DFT results

[r2SCAN+rVV10] PaHIBr (R3m, No. 160): atomic volume = 25.3 Å³ per atom
[r2SCAN+rVV10] C14H11F6N2OP (P-1, No. 2): number of electrons in occupied 2p states per C atom = 2.7, C 2p-band center vs. VBM (occupied states) = -4.97 eV, number of electrons in occupied 1s states per H atom = 0.6, H 1s-band center vs. VBM (occupied states) = -6.04 eV, number of electrons in occupied 3p states per P atom = 0.8, P 3p-band center vs. VBM (occupied states) = -8.12 eV
[HSE06 + spin-orbit coupling] AgBiTe2 (R-3m), holes: thermoelectric power (TEP) at 300 K with doping of 1e+18 per cubic centimetre = 205 μV/K, thermoelectric power (TEP) at 300 K with doping of 1e+19 per cubic centimetre = 308 μV/K, thermoelectric power (TEP) at 300 K with doping of 1e+20 per cubic centimetre = 167 μV/K, thermoelectric power (TEP) at 300 K with doping of 1e+21 per cubic centimetre = 56 μV/K
[DD-PBE0] CdGeCl4 (C2/m, No. 12): computed minimum direct band gap = 4.813 eV
[r²SCAN] MgIrCuSn (F-43m), 119Sn Mössbauer spectrum: chemical isomer shift of tin relative to SnO2 or CaSnO3 = 1.21 mm/s, quadrupole splitting ΔEQ of Sn = 0.00 mm/s
[r²SCAN] Sc4Pd2Pt (R-3m): 3d-projected local density of states at the Fermi level per eV per scandium atom = 0.66, 4d-projected local density of states at the Fermi level per eV per palladium atom = 0.17, 5d-projected local density of states at the Fermi level per eV per platinum atom = 0.21
[r²SCAN] LaMnInS3 (Pnma, No. 62): asymptotic Curie temperature = -348 K
[r2SCAN with HSE06 band edges] Ni3B on 4H-SiC(0001) (remark: this method failed its lab check): electron barrier height = 1.24 eV, hole barrier height = 1.89 eV
[PBEsol] LaAu4Zn3 (P4/mmm, No. 123): computed band gap = 0.00 eV
[r2SCAN with HSE06 band edges] CsRb2CdH5 (I4/mcm), interstitial H, in equilibrium with the phases into which the crystal would decompose: energy of defect formation with the Fermi level at the gap centre = 0.71 eV
[r²SCAN] AgBiMo2O8 (I-4, No. 82): energy above the ground-state hull = 0.0 meV atom⁻¹, cohesive energy (E_coh) = 5.03 eV per atom, mass density = 6.59 g cm⁻³, E_form (SOC) = -1.717 eV per atom
[r²SCAN] Cs2PbF5 (Immm): density of states at the Fermi level = 0.14 per eV per atom
[LDA (VWN)] K2AuAgTe2 (C2/m): computed minimum direct band gap = 1.246 eV
[r²SCAN] low-temperature Ag7PS6 argyrodite, (110) surface, AgS2 termination above 2 Ag: energy of occupied surface states above the valence band maximum = 0.19 eV, directionally averaged tensile surface stress = -0.1 N/m
[a dielectric-dependent hybrid + spin-orbit coupling] junction between NaNbO3 and PbGeO3, strained to PbGeO3 (001) (remark: this method failed a lab check: barrier for electrons): CBM of the second layer relative to the first layer = -1.712 eV
[r2SCAN+U+rVV10] ZnMnBr4 (R-3m, No. 166): energy above the ground-state hull = 25 meV atom⁻¹, mass density = 4.71 g cm⁻³
[LDA (VWN)] Hf2InP (P63/mmc): electronic DOS in a window of about ±0.2 eV centered on the Fermi energy = 0.304 states/eV per atom
[PBEsol0] tugtupite (Na4BeAlSi4O12Cl): computed largest spacing between adjacent energy levels near the Fermi level = 7.152 eV, computed energy gap between occupied and unoccupied states = 7.152 eV
[r2SCAN+rVV10 with HSE06 band edges] Ag (100)/HfS2 monolayer (remark: this method failed a lab check: a barrier's change between two contacts, against spectra): electron barrier height = 0.252 eV, hole barrier height = 1.801 eV
[r²SCAN] Ca2Pb (Pnma), at 600 K: cubic-to-harmonic force ratio in percent at classical thermal displacements = 27, percent 4-phonon contribution to τ⁻¹ of heat-carrying phonons = 13, wave-like tunneling share of κL in percent = 19
[HSE06] MgCdHg2Se4 (Pmm2, No. 25): atomic volume = 28.6 Å³ per atom
[r2SCAN+rVV10] H-phase Ti2CS: elastic tensor component C33 = 384 GPa, elastic tensor component C44 = 169 GPa, elastic tensor component C66 = 127 GPa
[r²SCAN] Zn3ScGaO6 (R3m, No. 160), at 600 K: median velocity of phonons carrying heat along the best-conducting direction = 2.2 km/s, median relaxation time of heat-carrying phonons along the highest-κ direction = 8.1 ps
[HSE06 + spin-orbit coupling] BaZrO3 (I4/mcm, No. 140), p-type carriers: (PF/τ)_max (300 K) = 35 ×10¹⁰ W/(m K² s), (PF/τ)_max (600 K) = 67 ×10¹⁰ W/(m K² s), (PF/τ)_max (900 K) = 87 ×10¹⁰ W/(m K² s)
[r2SCAN+U] Ag2CuFeO4 (P2/m), at 300 K: phonon frequency below which 50% of the heat is carried for a grain size of 100 nm = 116 cm-1, phonon frequency below which 90% of the heat is carried for a grain size of 100 nm = 239 cm-1
[r²SCAN] Fe4Pd2Pt3 (C2/m, No. 12): ΔHf = -0.25 eV per atom
[HSE06] Tl2LaYS4 (P2/m): computed band gap = 2.23 eV
[r2SCAN+rVV10] NbO (100) (Pm-3m)/MgF2 (100) (P4_2/mnm) stack (remark: this method failed a lab check: work of separation): W_sep = 1.14 J/m2
[r²SCAN] CuZn2GaS4 (I-42m, No. 121): atomic volume = 19.1 Å³ per atom; vs expt.: volume = 19.03 Å³/atom (299 K, diffraction)
[r²SCAN] BiGaAsO6 (P-31c, No. 163): ΔHf = -1.44 eV per atom
[HSE06] In2Cr3O8 (C2/m, No. 12): atomic volume = 11.1 Å³ per atom
[r2SCAN+U] Zr9VO20 (P1): hole effective mass mh* at 6° from [010] = 36 m₀